Computed values

formula; space group; system; functional; calculated energy band gap [eV]; experiment
YScN2 (yttrium scandium nitride); P4/nmm, No. 129; (2,2) superlattice; GW (G0W0@HSE06); 1.17; -
KNaLaTaO5; P4/nmm; -; HSE06; 5.15; -
Ba2UP2O10; C2/m, No. 12; -; HSE06; 4.37; -
V-Cr-Al compound VCrAl; I4mm, No. 107; -; HSE06; 0.86; -
Sr2Zn2Sb2O; P6_3/mmc, No. 194; -; HSE06; 1.14; -
Pu2Br8F; C2/m, No. 12; -; HSE06; 0.00; -
Cd2SrWO6 (cadmium strontium tungsten oxide); C2/m, No. 12; -; HSE06; 3.39; -
ReCO4N3H6; P-1, No. 2; -; HSE06; 5.02; -
CaScCuTe3 (calcium scandium copper telluride); Cmcm, No. 63; -; HSE06; 0.91; -
BeCuGaSe3 (beryllium copper gallium selenide); Cm, No. 8; (0 1 0) surface plane, 3.8 Å slab; r²SCAN; 1.90; -
ScCrO3; Pnma; -; r²SCAN; 2.39; -
Cd2SnGeP4; I-4, No. 82; -; HSE06; 1.40; -
C14H10N4O4; P-1, No. 2; -; OFR2; 2.55; -
CaCu3Mn2Ti2O12; Im-3, No. 204; disordered solid solution; HSE06; 1.58; -
wolframite indium tantalate; -; -1% biaxial strain parallel to (001); HSE12s; 5.81; -
FrLi(NH2)2; P6_222, No. 180; -; r²SCAN; 2.43; -
HfNiP2 (hafnium nickel phosphide); P4/nmm, No. 129; -; HSE06; 0.00; -
Cs3US4; P2/c; -; HSE06; 2.45; -
Nb2Ti3Ir; R-3m; -; SCAN+rVV10; 0.00; -
CuScSnS3; Cmcm; -; HSE06; 1.57; -
CaAgVO4; Pnma; -; HSE06; 3.74; -
Magnéli phase V5O9; -; -; BLYP; 0.00; band gap 0.2 eV
C12H16O5; P-1, No. 2; -; HSE06; 5.27; -
Ru-Ni-Ga compound RuNi2Ga; P4/mmm, No. 123; -; HSE06; 0.00; -
beryllium nitride (Be3N2); P6_3/mmc, No. 194; -; DD-r2SCANH; 5.53; Be3N2 (Ia-3): band gap 3.8 eV (film, ellipsometry)
SrSb2; Cmm2; -; r2SCAN+rVV10; 0.00; -
Cs2GdYTe4 (cesium gadolinium yttrium telluride); P-3m1, No. 164; -; HSE06; 1.98; -
pyrite-type rhenium dinitride; -; -; HSE06; 0.97; -
NaCuHgSiS4; I-4, No. 82; -; SCAN; 0.86; -
Sr2AlGeBi; P2_1/m, No. 11; -; HSE06; 0.00; -
Ba-Ni-Sn compound BaNiSn; P2_1/c, No. 14; -; r²SCAN; 0.00; -
CaAl2Se4 (calcium aluminum selenide); Cccm, No. 66; -; r2SCAN+rVV10; 3.48; -